Simulation summary

When VRuRhZn (P4/nmm) is calculated with r2SCAN meta-GGA, the density is 10.03 g/cm³, the energy above competing phases is -36 meV/atom, the cohesive energy is 4.94 eV/atom and the states at Fermi level is 0.13 per eV per atom.
When CsH6RbV2 (P-6m2) is calculated with HSE06 hybrid DFT, the theoretical least direct gap is 3.68 eV.
When NiSi2 (Fm-3m) (+1.5% shear strain between [001] and [110]) is calculated with PET-OMAD-S (machine-learned potential), the lowest optical phonon at the zone centre (negative if imaginary) is 307.0 cm⁻¹.
We ran r2SCAN meta-GGA on GaLi3Sn2 (I41/amd) and found that its formation energy is -0.34 eV/atom.
We ran MACE-MPA-0 (machine-learned potential) on Zn3N2O8 (P21/c) and found that its shear modulus (Hill average) is 30.64 GPa and its Young's modulus (Hill average) is 81.81 GPa.
When SnS (orthorhombic, Pnma) is measured, the density is 5.08 g/cm³. When tin(II) sulfide (SnS) (P21/m) is calculated with vdW-DF-cx, the density is 5.32 g/cm³ and the energy above competing phases is 7 meV/atom.
We ran r2SCAN meta-GGA on PbS2Sr (R-3m) and found that its density is 5.46 g/cm³, its energy above competing phases is 24 meV/atom and its cohesive energy is 4.18 eV/atom.
We ran r2SCAN meta-GGA on Al2PtRh (P4/mmm) and found that its lowest optical phonon at the zone centre (negative if imaginary) is 104.8 cm⁻¹.
When a neutral As vacancy (site 1 of 4) in Al3As2Sb (P3m1) (36-atom cell) is calculated with DFT (PBE), the mean outward shift of the defect site's first shell of neighbours is -0.232 Å and the largest shift of a host atom is 0.497 Å.
When B2Co3Pa (P6/mmm) is calculated with DFT (PBE), the density is 10.84 g/cm³, the energy above competing phases is -62 meV/atom, the cohesive energy is 6.30 eV/atom and the states at Fermi level is 0.58 per eV per atom.
As measured, LiCl (Fm-3m) has a highest zone-centre phonon of 201 cm⁻¹ (film, far-infrared transmission). When B1 lithium chloride is calculated with DFT (PBEsol) (remark: without LO-TO splitting), the highest zone-center phonon frequency is 209 cm-1.
Experimentally, RbBr3 (Pnma) has a formation enthalpy of -100 kcal/mol (298 K). We ran r2SCAN+rVV10 on rubidium tribromide (RbBr3) (R-3m) and found that its formation energy is -0.95 eV/atom.
When W3Tc (Pm-3n) is calculated with r2SCAN meta-GGA, the formation energy is 0.06 eV/atom.
We ran r2SCAN meta-GGA on Cs3NbO6 (P-42m) and found that its density is 4.43 g/cm³ and its cohesive energy is 4.40 eV/atom.
When KFeMo2O8 (P-3m1) is calculated with r2SCAN+U, the lesser of the donor's d share of the valence edge and the acceptor's d share of the conduction edge is 4 %.
When cubic titanium(IV) sulfide is calculated with SevenNet-0 (machine-learned potential), the lowest optical phonon at the zone centre (negative if imaginary) is 70.40 cm⁻¹.
In experiments on BaMg(CO3)2 (R32), the volume is 12.19 Å³/atom (diffraction). We ran r2SCAN+rVV10 on BaMg(CO3)2 (R-3c) and found that its volume is 12.0 Å³/atom.
We ran GW (G0W0 from PBE) on InGa2N3 (I-4m2) (+2% biaxial strain in the (001) plane) and found that its theoretical smallest direct gap is 1.349 eV.
We ran PET-OMAD-S (machine-learned potential) on CdMgTe3Zn (P3m1) and found that its volume is 31.8 Å³/atom.
When CrLa2O6Y (P21/c) is calculated with r2SCAN+U, the volume is 13.5 Å³/atom.
When CsNbMoO6 (P41) is calculated with r2SCAN meta-GGA (remark: without LO-TO splitting), the highest zone-center phonon frequency is 927 cm-1.
We ran PET-OMat, quasi-harmonic to first order, on a structure that the potential relaxed and DFT didn't on inverse perovskite InLa3O and found that its mean linear thermal expansion at 300 K by a learned potential is 11.3 10⁻⁶/K, its mean linear thermal expansion from 300 to 1000 K by a learned potential is 11.8 10⁻⁶/K, its mean Grüneisen parameter at 300 K by a learned potential is 1.46, its thermal pressure coefficient at 300 K by a learned potential is 2.18 MPa/K, its thermal expansion along a at 300 K by a learned potential is 11.3 10⁻⁶/K and its thermal expansion along b at 300 K by a learned potential is 11.3 10⁻⁶/K.
Experiment gives CuCl (F-43m) a formation enthalpy of -32.87 kcal/mol. We ran r2SCAN+rVV10 on SC16 cuprous chloride and found that its formation energy is -0.57 eV/atom.
We ran r2SCAN+rVV10 on neutral V_Ba in double perovskite Ba2CoO6W (30-atom cell) (remark: doubtful) and found that its density of states within about 0.4 eV of the Fermi level is 0.200 states/eV per atom and its spin polarisation near the Fermi level is -97.72 %.